DFT results

Q: What does r2SCAN give for Sc2Cu2Zn15 (R-3m)?
A: The ΔE_hull is 21 meV atom⁻¹, the cohesive energy of the solid is 2.20 eV/atom, the electronic DOS g(EF) is 0.36 per eV per atom, the unrenormalised electronic heat capacity coefficient is 16.1 mJ/(mol K²) and the D_calc is 7.16 g/cm^3.

Q: What does r2SCAN, harmonic, at constant volume give for Y2HfS5 (C2/m)?
A: The r2SCAN harmonic phonon heat capacity at 298 K is 182.4 J/(mol K).

Q: What does r2SCAN, harmonic, at constant volume give for ZnMn2Se4 (Fd-3m)?
A: The r2SCAN harmonic phonon heat capacity at 298 K is 166.6 J/(mol K).

Task: estimate the r2SCAN result for V4Mo2Al3C3 (C2/c).
Answer: ΔE_hull 68 meV atom⁻¹, cohesive energy of the solid 5.76 eV/atom, electronic DOS g(EF) 0.46 per eV per atom, unrenormalised electronic heat capacity coefficient 13.0 mJ/(mol K²) and D_calc 5.77 g/cm^3

Task: estimate the PBEsol+DMFT result for ZrTiAu (I4mm).
Answer: Sommerfeld parameter γ 3.273 mJ/(mol K²)

Q: What does r2SCAN, quasi-harmonic to first order, at constant pressure, with the electrons' part, if any give for Ti2Si (I4/mcm)?
A: The r2SCAN-calculated heat capacity Cp at 300 K is 66.6 J/(mol K).

Q: What does r2SCAN give for Sc3InAl2N6 (P-3m1)?
A: The lowest zone-centre optic mode frequency (negative when imaginary) is 93.52 cm^-1, the average linear thermal expansion coefficient at 300 K is 8.502 ppm/K, the average Grüneisen parameter at 300 K is 1.950, the CP(T = 300 K) is 227.5 J/(mol K) and the entropy (298.15 K) is 200.0 J/(mol K).

Q: What does PBEsol+DMFT give for a (001) film of Ti3Zn2O (about 8 Å thick (on the ordered crystal's own axes), with Zr for the outermost Ti)?
A: The Sommerfeld parameter γ is 14.484 mJ/(mol K²).

Q: What does PBEsol+DMFT give for Cu2PdCo4Pt (P4/mmm)?
A: The Sommerfeld parameter γ is 218.48 mJ/(mol K²).

Q: What does PBEsol+DMFT give for ScNi2Sb(10-10) surface (P6_3/mmc) (10.9 Å film)?
A: The Sommerfeld parameter γ is 7.812 mJ/(mol K²).

Task: estimate the PBEsol+DMFT result for Zr2FeRh (Cmmm).
Answer: Sommerfeld parameter γ 19.156 mJ/(mol K²)

Task: estimate the r2SCAN result for CaAuSi (Pnma).
Answer: ΔE_hull 42 meV atom⁻¹, cohesive energy of the solid 4.09 eV/atom, electronic DOS g(EF) 0.39 per eV per atom, unrenormalised electronic heat capacity coefficient 2.79 mJ/(mol K²), D_calc 7.31 g/cm^3 and DFT+SOC formation energy -0.728 eV/atom

Task: estimate the r2SCAN+U result for brownmillerite tetracalcium aluminoferrite (Ca2FeAlO5).
Answer: vib. entropy (50 K) 7.2 J/(mol K), vib. entropy (100 K) 36.0 J/(mol K), vib. entropy (200 K) 107.1 J/(mol K), vib. entropy (298 K) 168.3 J/(mol K), vib. entropy (600 K) 303.3 J/(mol K) and vib. entropy (1000 K) 412.2 J/(mol K)
Measurements on it find a standard entropy of 326.4 J/(mol K) for Ca4Al2Fe2O10 (single crystal, 298 K).

Task: estimate the PBEsol+DMFT result for NiLiZn5 (P4/mmm).
Answer: Sommerfeld parameter γ 6.979 mJ/(mol K²)

Q: What does PBEsol with the coupling to phonons give for LaRh3B2 (P6/mmm)?
A: The Sommerfeld coefficient is 12.26 mJ/(mol K²).
Measurements on it find a Sommerfeld coefficient of 11.82 mJ/(mol K²) (from the heat capacity, on a polycrystal).

Q: What does PBEsol+DMFT give for the (001) surface of HfCrP (Pnma) (14.9 Å film)?
A: The Sommerfeld parameter γ is 13.086 mJ/(mol K²).

Q: What does PET-MAD, by thermodynamic integration give for ScPt2Al4 (R-3m)?
A: The uMLIP-predicted melting point is 1507 K, the melting enthalpy ΔHm from a foundation-model potential is 156.8 kJ/mol and the relative volume change upon melting from a universal machine-learning interatomic potential is 5.3 %.

Q: What does r2SCAN+rVV10 give for Hf0.6La0.4O0.79N0.673 glass (remark: a learned potential made the glass)?
A: The phonon entropy Sph (T = 300 K) is 2.85 k_B per atom and the zero-point vibrational energy is 59.7 meV atom⁻¹.

Q: What does r2SCAN give for ordered ScSe0.75S0.25 (Cmmm)?
A: The ΔE_hull is 36 meV atom⁻¹, the cohesive energy of the solid is 5.22 eV/atom, the electronic DOS g(EF) is 0.50 per eV per atom, the unrenormalised electronic heat capacity coefficient is 2.36 mJ/(mol K²) and the D_calc is 4.72 g/cm^3.

Q: What does r2SCAN give for DyIrSi3 (I4mm) (remark: 4f levels left out)?
A: The ΔE_hull is 25 meV atom⁻¹, the electronic DOS g(EF) is 0.25 per eV per atom, the unrenormalised electronic heat capacity coefficient is 2.90 mJ/(mol K²), the D_calc is 8.59 g/cm^3 and the DFT+SOC formation energy is -0.827 eV/atom.

Q: What does r2SCAN give for SrCu3In3 (Pmmn)?
A: The ΔE_hull is 71 meV atom⁻¹, the cohesive energy of the solid is 3.18 eV/atom, the electronic DOS g(EF) is 0.31 per eV per atom, the unrenormalised electronic heat capacity coefficient is 5.11 mJ/(mol K²) and the D_calc is 7.26 g/cm^3.

Task: estimate the r2SCAN+rVV10 result for Cs3CdCl5 (I4/mcm).
Answer: vib. entropy (50 K) 103.5 J/(mol K), vib. entropy (100 K) 214.2 J/(mol K), vib. entropy (200 K) 351.9 J/(mol K), vib. entropy (298 K) 437.4 J/(mol K), vib. entropy (600 K) 592.2 J/(mol K) and vib. entropy (1000 K) 706.5 J/(mol K)

Task: estimate the r2SCAN result for MgAg2Zn10 (Fmmm).
Answer: ΔE_hull 71 meV atom⁻¹, cohesive energy of the solid 1.70 eV/atom, electronic DOS g(EF) 0.25 per eV per atom, unrenormalised electronic heat capacity coefficient 7.8 mJ/(mol K²) and D_calc 7.23 g/cm^3

Q: What does r2SCAN give for YPtGa4 (Cmcm)?
A: The ΔE_hull is 17 meV atom⁻¹, the cohesive energy of the solid is 4.23 eV/atom, the electronic DOS g(EF) is 0.26 per eV per atom, the unrenormalised electronic heat capacity coefficient is 3.72 mJ/(mol K²), the D_calc is 8.60 g/cm^3 and the DFT+SOC formation energy is -0.697 eV/atom.

Task: estimate the PBEsol+DMFT result for RuCoPtPd (Pmmm).
Answer: Sommerfeld parameter γ 35.952 mJ/(mol K²)

Task: estimate the PBEsol+DMFT result for TaNbWMo (F-43m).
Answer: Sommerfeld parameter γ 5.904 mJ/(mol K²)

Task: estimate the PBEsol+DMFT result for Ti6Pb2O (P-3m1).
Answer: Sommerfeld parameter γ 31.320 mJ/(mol K²)

Q: What does r2SCAN give for Fe3Co4Zn (P4/mmm)?
A: The ΔE_hull is 29 meV atom⁻¹, the cohesive energy of the solid is 4.45 eV/atom, the electronic DOS g(EF) is 0.61 per eV per atom, the unrenormalised electronic heat capacity coefficient is 11.44 mJ/(mol K²) and the D_calc is 8.58 g/cm^3.

Task: estimate the r2SCAN result for Y4Rh3Cu (P4/mmm).
Answer: ΔE_hull 21 meV atom⁻¹, cohesive energy of the solid 5.30 eV/atom, electronic DOS g(EF) 0.59 per eV per atom, unrenormalised electronic heat capacity coefficient 11.20 mJ/(mol K²) and D_calc 7.50 g/cm^3

Q: What does PBEsol+DMFT give for ScRhGeAl4 (P4/mmm)?
A: The Sommerfeld parameter γ is 5.460 mJ/(mol K²).

Q: What does r2SCAN+rVV10 give for Al(OH)2Br·2H2O (C2/c)?
A: The vib. entropy (50 K) is 19 J/(mol K), the vib. entropy (100 K) is 52 J/(mol K), the vib. entropy (200 K) is 115 J/(mol K), the vib. entropy (298 K) is 172 J/(mol K), the vib. entropy (600 K) is 306 J/(mol K) and the vib. entropy (1000 K) is 422 J/(mol K).

Q: What does r2SCAN give for NbV2Pd8 (C2/m)?
A: The ΔE_hull is 34 meV atom⁻¹, the cohesive energy of the solid is 4.73 eV/atom, the electronic DOS g(EF) is 0.75 per eV per atom, the unrenormalised electronic heat capacity coefficient is 19.5 mJ/(mol K²) and the D_calc is 10.61 g/cm^3.